Calculated properties

Mn₄O₅ (#11) | r2SCAN+U | heat of formation -2.00 eV per atom
Mg2P (Fm-3m), wavelength: 532, thickness: 10 | DFT-PBEsol | minimum ħω_p over polarizations 6.39 eV | middle principal plasma frequency normalised by the highest 1 | width of the transparency window above the lowest plasmon 0.16 eV | reflectance at 532 nm 60 % | Q_LSP (−ε′/ε″) at 532 nm 1.05 | L* 80
Al₂InN₃ (#164) | DFT-PBE | average ε_∞ 6.565 | polarization-averaged long-wavelength refractive index 2.562 | n_e − n_o 0.099
NiCoFeO₄ (#74) | DFT-HSE06 | heat of formation -1.52 eV per atom
Ba₂Fe₂O₅ (#187) | DFT-r2SCAN | site magnetic moment (max.) 3.79 Bohr magnetons | magnetisation μ_0M 0.00 T | E(lowest non-FM order) − E(FM) -330.6 meV per magnetic atom [expt.: BaFeO2.5 (monoclinic vacancy-ordered perovskite, P21/c): ordered moment 4.2 μB (for Fe, 300 K, neutron powder diffraction)]
CsCl-type ScRh | DFT-r2SCAN | ratio of the DOS at E_F to the average DOS on the emptier side 0.74 | mean DOS on the emptier side of the Fermi level 0.37 per eV per atom
SrTiO₃ (#99) | DFT (LDA) | heat of formation -3.59 eV per atom [expt.: SrTiO3 (Pm-3m): formation enthalpy -1671 kJ/mol (298 K, Kubaschewski's thermochemical tables)]
GaAs, -1.5% (111) biaxial strain | PET-OMat-S (machine-learned potential) | mean κ_lat (T = 300 K) 32.98 W/m·K | lattice thermal conductivity κ_⊥ (normal to c) at 300 K 32.71 W/m·K | c-axis phonon thermal conductivity κ_ph at T = 300 K 33.51 W/m·K | isotropic average of the lattice thermal conductivity tensor at 300 K in the absence of isotopic disorder 33.62 W/m·K [expt.: unstrained GaAs (F-43m): thermal conductivity 46 W/(m K) (typical value), thermal conductivity 45 W/(m K) (300 K), thermal conductivity 0.46 W/(cm K) (high resistivity)]
Na₂Sr₂PbO₅ (#12) | a learned potential, quasi-harmonic to first order, on a structure that the potential relaxed and DFT didn't | orientationally averaged coefficient of linear thermal expansion α at 300 K from a machine-learned interatomic potential 14.9 ×10⁻⁶ K⁻¹ | mean linear thermal expansion coefficient from 300 to 1000 K predicted by a machine-learning potential 16.2 ×10⁻⁶ K⁻¹ | average Grüneisen parameter at 300 K from a machine-learning potential 1.29 | constant-volume temperature derivative of pressure at 300 K from a machine-learned force field 3.12 MPa/K
shandite-type Ni₃Sn₂S₂ (#166) | RPBE (remark: doubtful: it includes the strain energy of another functional's geometry) | heat of formation -0.23 eV per atom
Rb₂CdSnTe₄ (#121) | r2SCAN+rVV10 | theoretical density 5.28 g/cm^3 | E_compound − E_competing phases -34 meV per atom | atomisation energy per atom 2.86 eV per atom
Ga2InP3 (I-4m2) | DFT-PBEsol (remark: without LO-TO splitting) | highest-frequency Γ mode without LO–TO splitting 357 cm^-1
CaCu₄Al (#65), wavelength: 800, thickness: 10 | PBEsol, for the best-conducting or the mean polarisation | lowest plasmon resonance energy (max-conductivity or avg. polarization) 12.33 eV
rock-salt NaF (Fm-3m) | HSE06@PBE | calculated E_g 8.51 eV [expt.: band gap 12.0 eV (rock-salt, approximate)]
Fr₄TlIBr₄ (#160) | DFT-r2SCAN | calculated E_g (direct) 4.12 eV
NbSe₂Cl₂ (#12) | G0W0 from r2SCAN (with r2SCAN's spin-orbit coupling added) | calculated E_g^dir (G0W0+SOC) 1.90 eV | calculated energy of the minimum direct gap above E_g in G₀W₀ with SO coupling 0.07 eV